Calculated properties

- Sc2Ti5Ge2N10 (P-3m1): r²SCAN+rVV10 calculated E_gap 0.00 eV
- orthorhombic La4ScAg3 (Pmmm): DFT-r2SCAN (remark: metallic, and in good metals electrons carry most of the heat) K/G 2.83, longitudinal wave velocity 3.24 km s⁻¹, shear wave velocity 1.59 km s⁻¹, average speed of sound 1.78 km s⁻¹, Debye temperature TD 174 K, minimum lattice thermal conductivity κ_min 0.38 W/(m·K)
- YNiAl6 (P4/mmm): DFT-r2SCAN intensity reflection coefficient at 450 nm 58 %, intensity reflection coefficient at 550 nm 57 %, intensity reflection coefficient at 633 nm 57 %, intensity reflection coefficient at 650 nm 58 %
- orthorhombic molybdenum monoboride: r²SCAN+DMFT at 600 K with a fixed double counting percentage of magnetic-ion-derived states at the poorer edge of the DMFT gap Eg, reported as 0 if Eg is zero or set by a wide band 0.00 %
- monoclinic RbAmGeS4 (P2_1): r²SCAN+rVV10 shifted to the HSE06 gap calculated onset energy in excess of the band gap Eg 0.07 eV, optical absorption edge at 10 μm⁻¹ (direct transitions only) 2.40 eV, direct-transition absorption coefficient α(589 nm) 1.2 per μm, ideal PCE at 0.5 μm absorber thickness (direct transitions only) 19.0 %
- Ti5Si3 (P63/mcm): r²SCAN+D3 local spin moment on Ti 0.00 μ_B
- orthorhombic Zn2TaN3 (Pmc2_1): r²SCAN+rVV10 density 7.70 g/cm³, energy relative to competing phases 118 meV atom⁻¹, atomization energy per atom 4.95 eV per atom
- tetragonal CaNi4In6 (I-42m): isotropic Eliashberg theory in r²SCAN superconducting transition temperature from isotropic Eliashberg theory 0.0 K
- triclinic RbSeBr3 (P1): r²SCAN+rVV10 shifted to the HSE06 gap calculated onset energy in excess of the band gap Eg 0.15 eV, optical absorption edge at 10 μm⁻¹ (direct transitions only) 2.95 eV, direct-transition absorption coefficient α(589 nm) 0.00 per μm, ideal PCE at 0.5 μm absorber thickness (direct transitions only) 6.7 %
- orthorhombic KZnNpSe3 (Cmcm): r²SCAN+rVV10 hole effective mass along the a axis 0.29 m_e, b-axis hole mass mh,b 8.5 m_e, hole effective mass along c 19 m_e
- Ba2ZnGe2O7 (P-421m): DFT-r2SCAN elastic constant C11 131 GPa, elastic constant C12 66.6 GPa, elastic constant C13 57.8 GPa, elastic constant C33 127 GPa, elastic constant C44 35.2 GPa, elastic constant C66 41.7 GPa
- hexagonal LaHTe (P-6m2): DFT-r2SCAN ΔEf -1.49 eV per atom
- monoclinic HfV2F8 (C2/m): r²SCAN+U cell volume per atom 13.2 Å³/atom
- rhombohedral indium gallium zinc oxide (R3m), tantalum at an interstitial site: DD-RSH-CAM (5+/3+) thermodynamic transition level above the valence band edge 3.55 eV, (5+/3+) thermodynamic transition level below the conduction band edge 0.92 eV
- triclinic copper selenite (P-1): r²SCAN shifted to the HSE06 gap index of refraction at 27° to the b-axis for a wavelength of 589 nm 1.93, refractive index at 589 nm at 43° to the c axis 2.01, n (λ = 589 nm, E at 27° to a) 2.17
- orthorhombic Cu2SnSe2S (Cmc2_1): HSE06 + spin-orbit coupling number density of carriers of each sign without doping at room temperature 9.7e+14 cm^-3, number density of carriers of each sign without doping at 600 K 2.1e+17 cm^-3, number density of carriers of each sign without doping at 900 K 1.9e+18 cm^-3
- monoclinic MnCrF4 (P2_1/c): r²SCAN+U calculated E_gap 2.17 eV
- monoclinic YCu2O4 (C2/c): Boltzmann equation in the hybrid HSE06 proportion of lattice thermal conductivity due to interband phonon tunnelling at room temperature (Boltzmann transport, HSE06) 2.00 %, average phonon linewidth as a percentage of frequency at room temperature from a BTE calculation at the HSE06 level 1.00 %
- rhombohedral Mn5Si (R32): DFT-PBEsol net magnetization 0.12 Bohr magnetons per atom
- half-Heusler ZrCoSb (F-43m): BEEF-vdW lattice parameter along the a axis 6.115 angstrom; vs measured: a = 6.068 Å (half-Heusler)
- MgPd2PtO6 (Cmmm), Pd vacancy: r²SCAN with HSE06 band edges (remark: further charges may be stable) ZPL position for hole capture by a center of charge -3 0.31 eV, relaxation energy E_rel (hole capture, initial charge -3) 0.06 eV, photoluminescence peak energy for radiative recombination of a valence-band hole with the defect in charge state -3 0.25 eV, PL band width W(300 K) for hole capture by the -3 state 0.13 eV
- monoclinic pentacopper silicide (C2/m): DFT-r2SCAN cell volume per atom 11.6 Å³/atom
- tetragonal Mg2YPd2 (I4/mmm): PET-OMat-S (machine-learned potential) minimum optical phonon frequency ω_min at the Γ point (imaginary modes negative) 91.09 cm^-1
- orthorhombic NbW5 (Cmmm): DFT-r2SCAN unscreened intraband plasma energy 6.98 eV, lowest principal unscreened plasma frequency 6.76 eV, lowest volume plasmon energy Ep 15.50 eV, plasmonic quality factor −ε1/ε2 at 633 nm 0.10, αs (opaque sample) 37 %, visible light transmittance of a 10 nm film 19 %